monoclinic C12H9EuN2O8 (Cc) by r2SCAN+rVV10 -> exfoliation energy E_exf with the layer frozen at its bulk geometry 45.6 meV/Å², interlayer spacing in the crystal 8.80 Å, minimum interatomic separation between neighbouring layers 1.74 Å
trigonal Nb2W3Ta4 (P-3m1) by r2SCAN+SOC -> formation energy per atom -0.05 eV atom⁻¹
rhombohedral ZnInGaO4 (R3m), Cr dopant on a Ga site (Cr_Ga) by DFT-HSE06 -> 0–0 transition energy for hole capture starting from charge state 0 1.58 eV, lattice reorganization energy λ (h⁺ capture, initial q = 0) 1.19 eV, avg. phonon energy (h⁺ capture at q = 0) 71 meV, lower-bound Huang-Rhys factor for capture of a hole by the defect with charge 0 16.7, classical energy barrier for hole capture by multiphonon emission at charge 0 0.03 eV
tetragonal MgRh3Zn2 (P4/mmm) by DFT-r2SCAN -> magnitude of e²qQ/h at the Zn site 0.417 MHz, highest Zn NQR frequency 0.125 MHz
chalcopyrite ZnSiP2 (I-42d) by r2SCAN, at 300 K with vibrations -> mean atomic volume at T = 300 K (r²SCAN, lattice vibrations included) 19.06 Å³/atom
orthorhombic PdAgAuSe (Amm2), superlattice with 1/1 periodicity by SCAN+rVV10 (remark: doubtful: it includes the strain energy of another functional's geometry) -> formation energy per atom -0.06 eV atom⁻¹
orthorhombic Cd2SiAs4 (Pnma), As vacancy (V_As), 4c site (0.1, 0.25, 0.96) by r2SCAN with HSE06 band edges (remark: further charges may be stable) -> (1+/0) thermodynamic transition level above the valence band edge 0.10 eV, (1+/0) thermodynamic transition level below the conduction band edge 0.68 eV, (0/1-) thermodynamic transition level above the valence band edge 0.25 eV, (0/1-) thermodynamic transition level below the conduction band edge 0.52 eV, (1-/2-) thermodynamic transition level above the valence band edge 0.49 eV, (1-/2-) thermodynamic transition level below the conduction band edge 0.28 eV
hexagonal Mn5Ge3 (P6_3/mcm) by DFT-r2SCAN -> highest magnetic moment on any atom 3.45 Bohr magnetons, saturation magnetization 1.60 T, magnitude of the spin polarisation P at the Fermi energy 8 %, energy change from FM to the most stable non-FM ordering 14 meV per magnetic atom [measured: ordered moment = 2.82 μB (hexagonal D8_8 (Mn5Si3 type), single crystal, for Mn, 2 K, isothermal dc magnetization), saturation magnetisation = 1.343 T (bulk material)]
cubic La5Ru3Al2 (I2_13) by DFT-r2SCAN -> elastic constant C11 116 GPa, elastic constant C12 50.3 GPa, elastic constant C44 18.8 GPa
RbBi(SCN)4 (P21212) by DFT-r2SCAN -> K/G 1.43, v_l 2.79 km/s, transverse speed of sound 1.68 km/s, Debye sound velocity v_D 1.85 km/s, characteristic Debye temperature Θ 201 K, minimum lattice thermal conductivity 0.45 W/mK
LaSc4Al5 (P4/mmm) by DFT-r2SCAN -> EFG tensor eigenvalue V_zz for La -10.5 ×10²¹ V/m², η_Q(La) 0.00, magnitude of e²qQ/h at the La site 52.1 MHz, highest La NQR frequency 11.2 MHz
Zn2InGaO5 (P63/mmc), at 300 K by DFT-r2SCAN -> cubic anharmonic force as a percentage of the harmonic force at classical thermal displacements 17, percentage contribution of four-phonon processes to the scattering of heat-carrying phonons 7, percentage contribution of tunneling to thermal conductivity 1
cubic Cs2NaRhCl6 (Fm-3m) by r2SCAN+rVV10 -> m_e* 0.86 mₑ
SrCa(CO3)2 (Pmc21), at 300 K by DFT-r2SCAN -> cubic anharmonic force as a percentage of the harmonic force at classical thermal displacements 13
Ba2CeBe2As4 (C2/m) by r2SCAN+rVV10 -> E_hull 29 meV/atom, energy of cohesion 4.29 eV atom⁻¹, mass density 5.49 g/cc
Ca2LaTaO6 (Pc) by DFT-r2SCAN -> volume per atom 13.6 Å³/atom
orthorhombic Na2CdTe2 (Ibam) by DFT-HSE06 -> theoretical energy band gap 2.23 eV
CaSb3Se6 (P21/m) by r2SCAN+rVV10 (remark: metallic, and in good metals electrons carry most of the heat) -> K/G 2.30, v_l 3.16 km/s, transverse speed of sound 1.66 km/s, Debye sound velocity v_D 1.86 km/s, characteristic Debye temperature Θ 184 K, minimum lattice thermal conductivity 0.40 W/mK
monoclinic C12H6Li2O4 (P2_1/c) by r2SCAN+rVV10 and r2SCAN -> average LO phonon energy 69 meV
trigonal CdZrCl6 (P-31m) by r2SCAN+rVV10 -> Bader partial charge averaged over Cd sites 1.20 e, Bader partial charge averaged over Zr sites 2.45 e, Bader partial charge averaged over Cl sites -0.61 e
wadeite-type K2Si4O9 by DFT-r2SCAN -> ε_s 7.0
monoclinic LiSrEuPoO6 (Pc) by DFT-r2SCAN -> formation energy per atom -2.12 eV atom⁻¹
Sc2Mg2PtAuZn2 (P-4m2) by DFT-r2SCAN -> lightness (L*) 73, a* (CIELAB colour) 7, b* (CIELAB color) 13, colour coordinate C* (CIELAB) 14
tetragonal Th2Tl (I4/mcm) by PBEsol + spin-orbit coupling -> ħω_p 3.0 eV, square root of the mean-square Fermi velocity 0.36 ×10⁶ m/s, Fermi-level density of states g(E_F) summed over spin 0.80 per eV per atom, λ_ep 0.40, transport electron-phonon coupling constant 0.39, λ_tr-weighted median phonon energy 7.8 meV
trigonal Sr3CrTa2O9 (P-3m1) by r2SCAN+U (remark: metallic, and in good metals electrons carry most of the heat) -> K/G 1.78, v_l 6.71 km/s, transverse speed of sound 3.80 km/s, Debye sound velocity v_D 4.23 km/s, characteristic Debye temperature Θ 542 K, minimum lattice thermal conductivity 1.5 W/mK
LiMoO2(PO4) (P21/c) by DFT-r2SCAN -> frequency of the strongest IR mode 940 cm⁻¹, I_IR of the strongest band 1989 km/mol, total intensity of the IR-active modes 8581 km/mol, ω_LO,max 1143 cm⁻¹
cubic ScIrZnGa (F-43m) by DFT-r2SCAN -> real part of the relative permittivity at 633 nm 6.1, Im(ε) at 633 nm 15
monoclinic Cu3AsSeS3 (Cm) by r2SCAN + spin-orbit coupling (remark: The undoped crystal's own electrons and holes change the coefficient by 10 μV/K or more up to 10²⁰ per cm³ at 300 K, up to 10²¹ at 600 K and up to 10²¹ at 900 K, and the second set's often at heavier doping and lower temperature too. Those values hang on the overlap, and on giving electrons and holes the same relaxation time. r2SCAN can close a real gap. HSE06 gives these bands a gap of 0.39 eV) -> intrinsic Seebeck coefficient at 300 K 34 uV/K, intrinsic Seebeck coefficient at 600 K 45 uV/K, intrinsic Seebeck coefficient at 900 K 51 uV/K
tetragonal Ta2TiVN4 (P4mm) by DFT-PBEsol -> formation energy per atom -1.30 eV atom⁻¹
monoclinic Y3ONSe2 (C2/m), at 600 kelvin by DFT-r2SCAN -> median mean free path of heat carriers 9.4 nm, median v_g of heat-carrying phonons 2.4 km/s, thermal-conductivity-weighted median phonon lifetime 4.2 ps
tetragonal TiVGa2 (P4/mmm) by DFT-r2SCAN -> logarithmic volume derivative of the magnetic moment 2.99, K 122 GPa
rhombohedral LiBiSe2 (R-3m) by AFQMC on cohesion (against r2SCAN+rVV10) -> auxiliary-field quantum Monte Carlo correction to the cohesive energy -0.03 eV atom⁻¹